ScTiP$_2$ (R$\bar{3}$m), at 20 GPa by DFT (LDA) => volume 14 Å³ per atom
NdPdSb (P63/mmc) by DFT-r2SCAN => volume 24 Å³ per atom
KBi$_4$S$_6$ (Cmcm) by r2SCAN+rVV10 => volume 26 Å³ per atom
Y$_2$ZnIn (Amm2) by DFT-PBEsol => volume 25 Å³ per atom
Y$_3$Ru$_2$Rh (P4/mmm) by DFT-r2SCAN => volume 20 Å³ per atom
MgZrIrTl (F$\bar{4}$3m) by r2SCAN+rVV10 => volume 18 Å³ per atom
SrMoO4 (I41/amd) by PET-OMAD-S (machine-learned potential) => volume 17 Å³ per atom [experimental value: SrMoO4 (I41/a): volume 14.71 Å³/atom (diffraction)]
S$_2$N$_2$ (P2$_1$/c) by rev-vdW-DF2 => volume 16 Å³ per atom
MgPd$_5$Al$_4$ (P4/mmm) by DFT-r2SCAN => volume 15 Å³ per atom
Sc$_2$MnS (Cmcm) by DFT-r2SCAN => volume 18 Å³ per atom
Sr4SSe3 (R-3m) by optPBE-vdW => volume 30 Å³ per atom
Be$_3$HgSe$_4$ (P$\bar{4}$3m) by SCAN => volume 20 Å³ per atom
Fe3PtPd2Ni2 (Amm2), -1% biaxial strain in the (010) plane by EAM (force field) => volume 13 Å³ per atom
LiRhF$_4$ (Cmmm) by HSE06+D3(BJ) => volume 11 Å³ per atom
TiZrSn$_2$As$_2$ (P4mm) by PET-MAD-S 1.6 (machine-learned potential) => volume 21 Å³ per atom
K$_2$RaNb$_2$O$_7$ (I4/mmm) by DFT-r2SCAN => volume 15 Å³ per atom
B2 ScZn by PET-OMat-S (machine-learned potential) => volume 19 Å³ per atom [experimental value: volume 18.80 Å³/atom (diffraction)]
BaZn$_2$P$_2$ (P$\bar{3}$m1) by DFT-PBEsol => volume 21 Å³ per atom [experimental value: BaZn2P2 (I4/mmm): volume 21.37 Å³/atom (diffraction)]
NbMo (Fd$\bar{3}$m) by r2SCAN-L => volume 17 Å³ per atom
Na$_2$TlNbO$_4$ (I$\bar{4}$2m) by DFT-r2SCAN => volume 17 Å³ per atom
Rb$_5$LiPu$_6$Cl$_{36}$ (R3) by r2SCAN+U => volume 34 Å³ per atom
SnRuSbO$_6$ (P4$_2$nm) by DFT-r2SCAN => volume 12 Å³ per atom
Mg2SiO4 (P-3m1), -1.5% uniaxial strain along [1-100] by rigid-ion Morse (force field) => volume 11 Å³ per atom [experimental value: unstrained Mg2SiO4 (Pnma): volume 10.37 Å³/atom (diffraction)]
MOF-76 (C$_9$H$_3$DyO$_6$) by r2SCAN+rVV10 => volume 19 Å³ per atom